Formula & Space group & System & Functional & Remark & Result & experimental value \\
\hline
Dy$_6$SbO$_{12}$ & #148 & - & DFT-HSE06 & 4f levels left out & theoretical energy gap 0.00 eV & - \\
W$_2$Re$_2$S$_5$Te$_3$ & #156 & - & DFT (LDA) & - & N(E) within ~0.4 eV of E$_F$ 0.353 states/eV per atom & - \\
rutile SnO$_2$ & #136 & Si$_\text{O}$, 1 in every 16 substituted & DFT-HSE06 & - & theoretical max. energy gap near E$_F$ 1.700 eV; theoretical ε(lowest unoccupied) − ε(highest occupied) 0.854 eV & undoped SnO2 (tetragonal, P42/mnm): band gap = 3.6 eV \\
CsCl-type PdCu & - & -1.5% (111) biaxial strain & TM & - & mean atomic volume 12.8 Å3/atom & unstrained PdCu (Pm-3m): volume = 13.34 Å³/atom (diffraction) \\
Sr$_2$Co$_2$O$_5$ & #9 & - & DFT-r2SCAN & - & formation enthalpy -2.10 eV atom⁻¹ & - \\
BaCa$_3$S$_4$ & #123 & - & DFT-HSE06 & - & theoretical lowest direct bandgap 3.15 eV; theoretical E$_g$ (with SOC) 3.05 eV; theoretical direct band gap with SOC 3.06 eV & - \\
AlB$_2$PAs$_2$ & #44 & - & DFT-PBEsol & - & minimum optical phonon frequency ω$_{min}$ at the Γ point (imaginary modes negative) 140.9 cm-1 & - \\
Ca2Ir3As4 & P4mm & - & DFT-PBEsol & - & N(E) within ~0.2 eV of E$_F$ 0.391 states/eV per atom & - \\
Al$_2$SiSe & #122 & - & DFT-r2SCAN & signs depend on the cell's orientation & nonlinear optical coefficient d$_{14}$ -42.0 pm/V & - \\
BaTh(PO4)2 & C2/c & at 600 K & DFT-r2SCAN & - & κ$_{lat}$ (a axis) 0.73 W/(m·K); κ$_{lat}$ (b axis) 1.1 W/(m·K); LTC along the c-axis 1.0 W/(m·K) & - \\
EuAgTeF & #129 & - & DFT-PBEsol & - & B$_0$ 56 GPa & - \\
α-PbO2-type GeO$_2$ & #60 & [010], [100] shear strain component = +3% & DFT-HSE06 & - & theoretical energy gap 4.01 eV & unstrained GeO2 (rutile, P42/mnm): band gap = 4.68 eV \\
Mo$_2$C & #162 & at a temperature of 600 K & DFT-r2SCAN & metallic, and in good metals electrons carry most of the heat; by r2SCAN, their part is 15 W/(m K) at 300 K; the lattice part leaves out scattering by electrons, so may be too high & lattice thermal conductivity (k$_L$) 8.7 W/(m·K); monoisotopic lattice thermal conductivity 11 W/(m·K); κ$_{lat}$ (grain size 100 nm) 6.5 W/(m·K); thermal diffusivity due to phonons 2.8 mm²/s; constant-volume volumetric heat capacity ρc_v 3.11 MJ/(m³ K); heat-capacity-weighted anharmonic phonon linewidth as a percentage of frequency 0.52 & - \\
Sc6AsSe2S3 & C2/m & - & DFT-r2SCAN & - & wavelength at the reflectance minimum 500 nm; reflectance at the local minimum of the reflection spectrum 16 % & - \\
Pd$_5$AgZn$_6$ & #65 & - & DFT-r2SCAN & - & unscreened intraband plasma energy 7.27 eV; minimum Drude plasma frequency over polarization directions 6.23 eV; plasmonic FOM (−Re ε/Im ε) at 633 nm 1.1; α$_s$ (opaque sample) 30 %; visible light transmittance of a 10 nm film 44 %; width of the hyperbolic region 0.00 eV & - \\
BiZnInS4 & Imma & - & DFT-r2SCAN & - & electron effective mass for density of states calculations 0.24 mₑ; electron effective density of states (Nc) at 300 K 3e+18 cm⁻³; energy difference between the first and second conduction bands 0.34 eV; hole effective mass 0.91 mₑ; m$_h$* (DOS) 2.1 mₑ; hole effective density of states (Nv) at 300 K 7.4e+19 cm⁻³ & - \\
CrCo$_2$Ir & #38 & - & DFT-r2SCAN & - & Fermi-level DOS including spin-orbit effects 0.63 per eV per atom; cohesive energy with SOC 4.81 eV atom⁻¹ & - \\
SnSiS3 & P21/c & (100) surface, ending in half a plane of S over Si & r2SCAN+rVV10 & - & energy per unit area to cleave the crystal 19.6 meV Å⁻²; isotropic part of the surface stress tensor (positive for tension) 0.0 N/m & - \\
Ba2In2Se5 & Pbca & - & revPBE+D3 & - & a-axis lattice constant 12.177 angstrom; b-axis length 13.608 angstrom; c lattice constant 13.045 angstrom & a = 12.225, b = 13.657, c = 13.182 Å (diffraction, on the paper's own axes) \\
TlCdBiCl$_6$ & #149 & - & AM05 & - & direction-averaged optical dielectric constant 3.606; polarization-averaged long-wavelength refractive index 1.899; n$_e$ − n$_o$ -0.092 & - \\
Mg$_2$NiAuN & #123 & - & DFT-r2SCAN & - & density of states at the Fermi level 0.17 per eV per atom & - \\
Na$_4$TiO$_4$ & #2 & - & r2SCANh & - & theoretical lowest direct bandgap 4.86 eV; density ρ 2.72 g/cm³; ΔE vs. competing phases -64 meV per atom & - \\
SiO$_2$(100) [P4$_1$2$_1$2]/cubic AlSb(110) heterointerface & - & - & r2SCAN+rVV10 with HSE06 band edges & - & valence band discontinuity ΔE$_v$ (positive if higher in SiO$_2$) -4.01 eV; conduction band discontinuity ΔE$_c$ (positive if higher in SiO$_2$) 1.99 eV & - \\
CuMgGe$_2$O$_6$ & #15 & - & DFT-r2SCAN & - & spacing between the uppermost valence band and the next one of like spin 0.00 eV & - \\